Simulation summary

HSE06+D3 run on GaSeF (space group Pnnm), sheet, 2 layers finished: cleavage energy Ecl = 0.29 J m-2
r²SCAN run on VPtGa (space group #216) finished: effective mass of electrons = 0.24 m_0
r²SCAN run on ZrMnIn₅ (space group #123) finished: calculated band gap = 0.00 eV
r²SCAN run on SrAu₃Ge (space group #107) finished: 4d-projected local density of states at the Fermi level per eV per strontium atom = 0.37, 5d-projected local density of states at the Fermi level per eV per gold atom = 0.10, 4s-projected local density of states at the Fermi level per eV per germanium atom = 0.082, 4p-projected local density of states at the Fermi level per eV per germanium atom = 0.64
HSE run on C₄H₁₂O₃P₂ (space group #15) finished: calculated band gap = 7.32 eV
r2SCAN with HSE06's shift run on glassy NbTaTiOx (Nb:Ta:Ti = 40:30:30) (remark: a learned potential made the glass) finished: calculated Tauc optical gap = 4.252 eV, index of refraction at 633 nm = 2.239
r²SCAN run on Ca₄Ag₃Sn (space group #25) finished: interband ε2 at 3 eV = 4.3, interband ε2 at 5 eV = 3.8
HSE06+BSE run on C₃H₉ClSn (space group #11) finished: lowest direct exciton binding energy = 1.574 eV, EX (lowest bright state) = 4.500 eV, refractive index at 589 nm including excitonic effects = 1.773
PBEsol+SOC run on MnAl₃ (space group #136), -0.8% biaxial strain parallel to (001) finished: magnetic moment per atom = 0.25 μB/atom
r²SCAN run on La₃Au₈Sn₃ (space group #71) finished: Au–Au nearest-neighbor distance = 2.70 Å, minimum Au–Sn interatomic distance = 2.74 Å, minimum La–Au interatomic distance = 3.27 Å
r2SCAN + spin-orbit coupling run on Ca₃BiP (space group #15) finished: energy separation of the spin-split valence bands = 0.00 meV, linear-in-k valence-band spin-splitting parameter = 0.00 eV Å, CB spin splitting = 0.00 meV, conduction-band spin-splitting coefficient α = 0.00 eV Å
SevenNet-l3i5+D3(BJ) (machine-learned potential) run on ordered MgS₀.₂Se₀.₈ (space group #160) finished: arithmetic mean of the Voigt and Reuss shear moduli = 15.33 GPa, VRH Young's modulus = 41.69 GPa, C11 = 74.69 GPa, C12 = 39.37 GPa, C13 = 33.96 GPa, C33 = 82.21 GPa
PBEsol + spin-orbit coupling run on Bi₂InTe₄ (space group #166) finished: Tc with μ* = 0.10 = 8.5 K, Tc with μ* = 0.16 = 6.3 K
r²SCAN run on K3Ag (space group Fm-3m) finished: number of 3p electrons per potassium atom in filled states = 6.0, potassium 3p band centre (filled states only, Fermi level at zero) = -16.28 eV, number of 4d electrons per silver atom in filled states = 10, silver 4d band centre (filled states only, Fermi level at zero) = -4.25 eV
HSE run on ZrAuIn (space group F-43m), C on In's site finished: (1+/0) level relative to the valence band maximum = 0.25 eV, (1+/0) level's depth below the conduction band minimum = 0.43 eV, (0/1−) level relative to the valence band maximum = 0.34 eV, (0/1−) level's depth below the conduction band minimum = 0.34 eV, (1−/2−) level relative to the valence band maximum = 0.57 eV, (1−/2−) level's depth below the conduction band minimum = 0.11 eV
HSE run on Ni₅SnSe₂ (space group #139) finished: calculated band gap = 0.00 eV
r2SCAN+U run on Tl₂CuCl₃F (space group #71) finished: E_above_hull = 17 meV atom⁻¹, density = 5.88 g/cm^3, formation energy with SOC = -1.169 eV/atom
r²SCAN run on PdAg₃ (space group #59) finished: electronic DOS at the Fermi energy = 0.25 per eV per atom
r²SCAN run on Ir2CuZn3 (space group Cmmm) finished: minimum Ir–Zn interatomic distance = 2.52 Å, minimum Cu–Zn interatomic distance = 2.58 Å
r²SCAN run on KNaAgPS₄ (space group #82) finished: effective hole mass parallel to the ab plane = 1.5 m_0, hole effective mass along the c axis = 1.3 m_0
HSE run on glassy ZrO (atomic ratio Zr:O = 33.3:66.7), Ag interstitial (Agᵢ) (remark: this method missed its lab check; a learned potential made the glass; often inside a band) finished: standard deviation over sites of the vertical charge transition level above the VBM, charge +2 to +3 = 0.12 eV, standard deviation over sites of the vertical charge transition level above the VBM, charge +1 to +2 = 0.20 eV
r²SCAN run on YAu₆In (space group #25) finished: plasma energy ħω_p = 5.20 eV, root-mean-square Fermi velocity = 7.82 ×10⁵ m/s, ρ0 × λ = 15.3 ×10⁻¹⁶ Ω m², lowest free-carrier plasma energy = 4.98 eV, largest principal value of ωp = 5.56 eV, best-axis ρλ = 13.9 ×10⁻¹⁶ Ω m²
HSE run on Ag₂Ni₂AsO₆ (space group #12) finished: calculated bandgap Eg for a single spin orientation = 3.27 eV
PET-MAD-S 1.6 (machine-learned potential) run on TiNb3C2P2 (space group P3m1) finished: volume per atom = 13.4 Å³/atom
r²SCAN run on Mg₃Ir₄Sn (space group #47) finished: maximum ρλ over the transport axes = 13.2 ×10⁻¹⁶ Ω m²
r2SCAN with HSE06 band edges run on Ba2Y(CO3)2F3 (space group Pbcn), O on F's site, site 8d at 0.09 0.15 0.58, in the growth that favours it most finished: charge-state 0 formation energy (EF at the VB maximum) = 1.83 eV, charge-state -1 formation energy (EF at the VB maximum) = 3.94 eV
EV93 run on zirconium trisulphide (space group #63), +1.5% strain applied along the [001] axis (remark: doubtful) finished: harmonic average of the effective mass of holes over crystal directions = 1.327 m_0; vs experiment: unstrained ZrS3 (P21/m): hole mass 0.49 m_e (along a, nano-ARPES)
r²SCAN run on Ta3V4Sn (space group P4/mmm), neutral Sn-on-V antisite, 32-atom cell finished: DOS near EF (about ±0.4 eV) = 1.029 states/eV per atom
GGA-PBEsol run on Ag₂Sb (space group #225) finished: min. optical phonon freq. at Γ (imag. as negative) = 87.60 cm^-1
r²SCAN run on Sc₅Ru₄Pd (space group #123) finished: electrical resistivity along the a axis at 300 K = 7.6 uOhm cm, resistivity parallel to c at 300 K = 8.0 uOhm cm
r²SCAN run on BaIr₂In₂ (space group #139) finished: free-carrier plasma energy without interband screening = 4.16 eV, lowest of the three principal unscreened plasma energies = 3.65 eV, lowest volume plasmon energy Ep = 11.93 eV, fraction of incident sunlight absorbed by an opaque specimen = 45 %, visible light transmittance of a 10 nm film = 25 %, spectral width of the hyperbolic regime = 0.00 eV
r²SCAN run on Cu₂HgO₃ (space group #59) finished: minimum Cu–O interatomic distance = 1.91 Å, minimum Hg–O interatomic distance = 2.23 Å